Simulation summary

crystal	symmetry	case	lab value	functional	remark	result
C5H4INO	Pna21	-	-	r²SCAN+rVV10	-	per-atom electron population of the occupied C(2p) states 2.7; barycentre of the filled part of the C 2p band referenced to the valence band edge Ev -5.06 eV; per-atom electron population of the occupied H(1s) states 0.6; barycentre of the filled part of the H 1s band referenced to the valence band edge Ev -6.34 eV; per-atom electron population of the occupied O(2p) states 4.7; barycentre of the filled part of the O 2p band referenced to the valence band edge Ev -4.60 eV
Ca2Ni15Zn2	R-3m, no. 166	-	-	r2SCAN	-	ρ × λ (worst axis) 14.8 ×10⁻¹⁶ Ω m²; degree of spin polarization of the current 56 %
Zr3CuPtNiAl3	P-6, no. 174	-	-	PBEsol	-	lowest zone-center optical phonon frequency (negative if imaginary) 111.5 cm⁻¹; ab-plane electron-phonon resistivity at 300 K 106.2 uOhm cm; ρc (phonon-limited, 300 K) 30.23 uOhm cm; e-ph coupling constant 0.363; electronic mean free path ℓ at 300 K 4.893 nm
LaMgIn5	P4/mmm, no. 123	-	-	r2SCAN	-	bare Drude plasma energy 5.44 eV; energy of the lowest-lying plasmon 11.51 eV; localized surface plasmon resonance quality factor −ε1/ε2 at 633 nm 1.0; total solar absorptance of an opaque surface 25 %; luminous transmittance T_lum for a 10 nm thin film 25 %; width of the hyperbolic frequency range 0.00 eV
TiVGe	I4/mmm, no. 139	neutral Vac(Ge), supercell size: 30 atoms	-	r2SCAN	-	DOS near EF (about ±0.4 eV) 0.671 states/eV per atom
yttrium pyrogermanate (Y2Ge2O7)	C2/m, no. 12	-	-	r2SCAN	-	mass per unit volume 4.648 g/cm³; nearest-neighbor distance averaged over all atoms 1.841 Å; lattice parameter a 7.005 Å; b lattice parameter 9.148 Å; c lattice constant 4.962 Å; angle between the a and c axes of the conventional cell 102.1 degrees
CoOF3	C2/m	-	-	r²SCAN+U+rVV10	-	shear modulus 13.9 GPa; Young's modulus of elasticity 38.0 GPa; Poisson's ratio ν 0.36; mass per unit volume 3.75 g/cm³; modulus of hydrostatic compression 30.9 GPa; elastic anisotropy index Aᵁ 19
GeAsS	Pnna	Br on S's site, in the growth that favours it most	-	r²SCAN+rVV10 with HSE06 band edges	further charges may be stable	formation energy (charge +1, Fermi level at VBM) -0.15 eV; formation energy (charge 0, Fermi level at VBM) 1.54 eV; formation energy (charge -1, Fermi level at VBM) 3.17 eV
YScTeS	R3m, no. 160	-	-	r2SCAN	-	4d-projected local density of states at the Fermi level per eV per yttrium atom 0.21; 3d-projected local density of states at the Fermi level per eV per scandium atom 0.21; 5s-projected local density of states at the Fermi level per eV per tellurium atom 0.002; 5p-projected local density of states at the Fermi level per eV per tellurium atom 0.014; 3p-projected local density of states at the Fermi level per eV per sulfur atom 0.014
La6Ir2PtAu3	C2/m	-	-	r2SCAN	-	elastic tensor component C11 102 GPa; elastic tensor component C12 48.2 GPa; elastic tensor component C13 52.5 GPa; elastic tensor component C22 102 GPa; elastic tensor component C23 52.6 GPa; elastic tensor component C33 86.9 GPa
CaMnRhAs2	I-4m2, no. 119	-	-	r2SCAN	-	electric field gradient Vzz at Ca -0.37 ×10²¹ V/m²; asymmetry parameter of the electric field gradient at Ca 0.03; Ca NQCC (absolute value) 0.369 MHz; highest-frequency Ca NQR line 0.079 MHz; electric field gradient Vzz at Mn 1.48 ×10²¹ V/m²; asymmetry parameter of the electric field gradient at Mn 0.24
MgGa2SnN4	Pc, no. 7	-	-	r2SCAN	-	net magnetization 0.00 μB/atom
RuGa2	Fddd, no. 70	-	-	r²SCAN+rVV10	-	mean atomic volume 13.9 Å³ per atom
HgGeSe	Pmn2_1, no. 31	-	-	r²SCAN + SOC	The undoped crystal's own electrons and holes change the coefficient by 10 μV/K or more up to 10¹⁹ per cm³ at 600 K and up to 10²⁰ at 900 K, and the second set's often at heavier doping and lower temperature too. Those values, of which some even have their sign reversed, hang on the gap, and on giving electrons and holes the same relaxation time. r2SCAN usually makes a gap too narrow. HSE06 gives these bands a gap of 0.45 eV	intrinsic Seebeck coefficient along the a axis at 300 K -550 μV/K; intrinsic Seebeck coefficient along the a axis at 600 K -327 μV/K; intrinsic Seebeck coefficient along the a axis at 900 K -252 μV/K; intrinsic Seebeck coefficient along the b axis at 300 K 34 μV/K; intrinsic Seebeck coefficient along the b axis at 600 K 45 μV/K; intrinsic Seebeck coefficient along the b axis at 900 K 35 μV/K
Mg6GeO8	Fm-3m	Ge on Mg's site	-	r²SCAN with HSE06 band edges	further charges may be stable	transition level (+2/0) above Ev 4.06 eV; transition level (+2/0) below Ec 2.12 eV
Rb3PS4	Pnma	-	-	r²SCAN+rVV10	-	elastic tensor component C11 34.7 GPa; elastic tensor component C12 16.4 GPa; elastic tensor component C13 13.7 GPa; elastic tensor component C22 30.8 GPa; elastic tensor component C23 14.4 GPa; elastic tensor component C33 35.1 GPa
Pb(SeO3)2	P2_1/c, no. 14	n-type conduction	-	HSE06 + SOC	-	Seebeck coefficient S at T = 300 K and doping concentration 1e+18 cm⁻³ -525 μV/K; Seebeck coefficient S at T = 300 K and doping concentration 1e+19 cm⁻³ -328 μV/K; Seebeck coefficient S at T = 300 K and doping concentration 1e+20 cm⁻³ -149 μV/K; Seebeck coefficient S at T = 300 K and doping concentration 1e+21 cm⁻³ -38 μV/K
TlGaF6	R-3, no. 148	(0001) biaxial strain, ε = +3%	-	HSE06	-	ε⊥ (normal to the (0001) plane) -1.754 %
Ti6Ge2Si	P-62m, no. 189	-	-	r2SCAN	-	per-atom electron population of the occupied Ti(3d) states 3.0; normalized first moment of the occupied Ti 3d projected density of states about EF -1.37 eV; per-atom electron population of the occupied Ge(4s) states 1.4; normalized first moment of the occupied Ge 4s projected density of states about EF -8.96 eV; per-atom electron population of the occupied Ge(4p) states 3.3; normalized first moment of the occupied Ge 4p projected density of states about EF -2.86 eV
GaAl3N4	P-43m, no. 215	temperature: 300, grain: 20	-	Boltzmann equation in PET-MAD, on a structure that the potential relaxed and DFT didn't	-	relative weight of the Wigner coherence term in κ_lat at 300 K (BTE with an ML interatomic potential) 0.80 %; four-phonon scattering fraction for heat-carrying phonons at 300 K (BTE, MLIP) 1.8 %; Λ at κ_cum/κL = 0.5 (MLP-based phonon BTE, 300 K) 218.9 nm; κL along a at 300 K (MLIP, BTE) 119.57 W/(m K); lattice thermal conductivity along the b axis at 300 K from the Boltzmann transport equation with a machine-learning potential 119.57 W/(m K); c-axis κ_lat at 300 K from Boltzmann transport with a machine-learned force field 119.57 W/(m K)
Cu8Li5Zn	C2/m, no. 12	-	-	r2SCAN	-	E_f -0.02 eV per atom
CuSnSbS4	Imma, no. 74	-	-	r2SCAN	without LO-TO splitting	ω_max(Γ) 332 cm⁻¹
SrBPO5	P3121	-	-	HSE06	-	high-frequency dielectric constant 2.66; index of refraction 1.63; linear birefringence 0.019; reflectance in the transparent region below the gap 0.058; electronic polarizability 7.89 Å³ per formula unit
dwornikite (NiSO4·H2O)	-	-	bulk modulus = 63.4 GPa (single crystal, single-crystal XRD in a diamond-anvil cell to 2.3 GPa)	PBEsol, Reuss's bound, as under hydrostatic pressure	-	bulk modulus B 64 GPa
C10H4I2O3	P-1, no. 2	-	-	r²SCAN+rVV10 shifted to the HSE06 gap	-	photon energy hν at the 1 per micron onset of direct absorption 3.13 eV; theoretical absorption threshold measured from the band-gap energy 0.10 eV; photon energy hν at the 10 per micron onset of direct absorption 3.25 eV; linear absorption coefficient (direct transitions, 589 nm) 0.00 per μm; ideal solar cell efficiency η (thickness L = 0.5 μm, direct absorption) 3.2 %
CdSnGeSbP(110) surface	P1, no. 1	-	-	r2SCAN	-	surface formation energy 0.46 J/m²
CaSnS2F	P4/nmm	at 300 K	-	r²SCAN+rVV10	metallic, and in good metals electrons carry most of the heat; the lattice part leaves out scattering by electrons, so may be too high	lattice thermal conductivity along the a axis within a single 100 nm grain 5.0 W/(m K); lattice thermal conductivity along the b axis within a single 100 nm grain 5.0 W/(m K); lattice thermal conductivity κL of an individual 100 nm crystallite along the c axis 0.50 W/(m K)
LaNi gate electrode on amorphous alumina	-	-	-	r2SCAN	a learned potential made the glass; this method failed a lab check: effective work function on HfO₂	gate electrode EWF 3.351 eV
Bi2TeI	R-3m	-	-	HSE06 + SOC	-	σa/τ (undoped, 300 K) 13 ×10¹⁸ per Ω m s; σa/τ (undoped, 600 K) 18 ×10¹⁸ per Ω m s; σa/τ (undoped, 900 K) 21 ×10¹⁸ per Ω m s
Y2TiZnAs2O2	P-4m2, no. 115	-	-	r2SCAN	-	average net Bader charge per Y atom 2.12 e; average net Bader charge per Ti atom 1.29 e; average net Bader charge per Zn atom 0.16 e; average net Bader charge per As atom -1.41 e; average net Bader charge per O atom -1.43 e
V4WRh	C2/m, no. 12	-	-	r2SCAN	-	per-atom electron population of the occupied V(3d) states 3.9; normalized first moment of the occupied V 3d projected density of states about EF -1.94 eV; per-atom electron population of the occupied W(5d) states 5.1; normalized first moment of the occupied W 5d projected density of states about EF -2.57 eV; per-atom electron population of the occupied Rh(4d) states 8.2; normalized first moment of the occupied Rh 4d projected density of states about EF -3.77 eV
Y3Hg4Al2	C2/m, no. 12	cell parameters taken from Y3Zn4Al2	-	PBEsol	-	DOS near EF (about ±0.2 eV) 0.529 states/eV per atom